Calculated properties

| formula | space group | lab value | functional | polycrystalline shear modulus G [GPa] | orientation-averaged Young's modulus [GPa] | effective isotropic Poisson ratio | c11 [GPa] | c12 [GPa] | c13 [GPa] |
|---|---|---|---|---|---|---|---|---|---|
| 2H-molybdenum(IV) selenide | P6_3/mmc, No. 194 | C11 191 GPa (single crystal, micro-Brillouin light scattering), C12 49 GPa (single crystal, micro-Brillouin light scattering) | PBE0 | 19.2 | 46.2 | 0.204 | 175 | 40.7 | 1.2 |